Simulation summary

r²SCAN gives monoclinic Dy2O3 in C2/m (remark: 4f moments left out) a total magnetic moment per atom of 0.00 μB per atom.
HSE gives a zirconium–hydrogen defect pair (Zr_Ga–H_i) in β-Ga2O3 (remark: shallow levels aren't counted) a highest stable charge state of 2 e and a minimum stable charge of 0 e.
MACE-MPA-0 (machine-learned potential) gives Hf4C2TeSe in R3m, no. 160 (superlattice period 2 + 2) a volume of 16.6 Å³/atom.
r²SCAN+U gives TlMnMoO6 in P312, no. 149 a Mn-projected spin moment magnitude from a calculation with spin-orbit coupling of 2.71 μ_B and a net spin moment with SOC of 3.30 μB per formula unit.
When MnSb2O6 (P-31m) is measured, the saturation moment per atom is 0.5444 μB (powder, in a saturating field, 2.4 K, pulsed-field magnetisation up to 25 T). When MnSb2O6 (P321) is measured, the ordered moment is 4.12 μB (for Mn, 6 K, neutron powder diffraction). r²SCAN+rVV10 gives PbSb2O6-type MnSb2O6 a maximum local magnetic moment of 4.30 μ_B, a μ_0M of 0.00 T and an E(lowest non-FM order) − E(FM) of -8 meV per magnetic atom.
r²SCAN predicts that CuMgPu2O8 in Cmmm has a Cu-projected spin moment magnitude from a calculation with spin-orbit coupling of 0.68 μ_B, a Pu-projected spin moment magnitude from a calculation with spin-orbit coupling of 1.75 μ_B, an O-projected spin moment magnitude from a calculation with spin-orbit coupling of 0.12 μ_B and a net spin moment with SOC of 2.77 μB per formula unit.
r²SCAN + spin-orbit coupling gives H2SO4 in C2/c, no. 15 an energy separation of the spin-split valence bands of 0.00 meV, an α (VB spin splitting) of 0.00 eV Å, an energy separation of the spin-split conduction bands of 0.00 meV and a conduction-band spin-splitting coefficient α of 0.00 eV Å.
r²SCAN + spin-orbit coupling gives electrons in Sr2WN3 in P-1 (remark: The undoped crystal's own electrons and holes change the coefficient by 10 μV/K or more up to 10¹⁸ per cm³ at 900 K, and the second set's often at heavier doping and lower temperature too. Those values hang on the gap, and on giving electrons and holes the same relaxation time. r2SCAN usually makes a gap too narrow. HSE06 gives these bands a gap of 1.71 eV) a Seebeck coefficient S at T = 300 K and doping concentration 1e+18 cm⁻³ of -520 μV/K, a Seebeck coefficient S at T = 300 K and doping concentration 1e+19 cm⁻³ of -324 μV/K, a Seebeck coefficient S at T = 300 K and doping concentration 1e+20 cm⁻³ of -145 μV/K and a Seebeck coefficient S at T = 300 K and doping concentration 1e+21 cm⁻³ of -37 μV/K.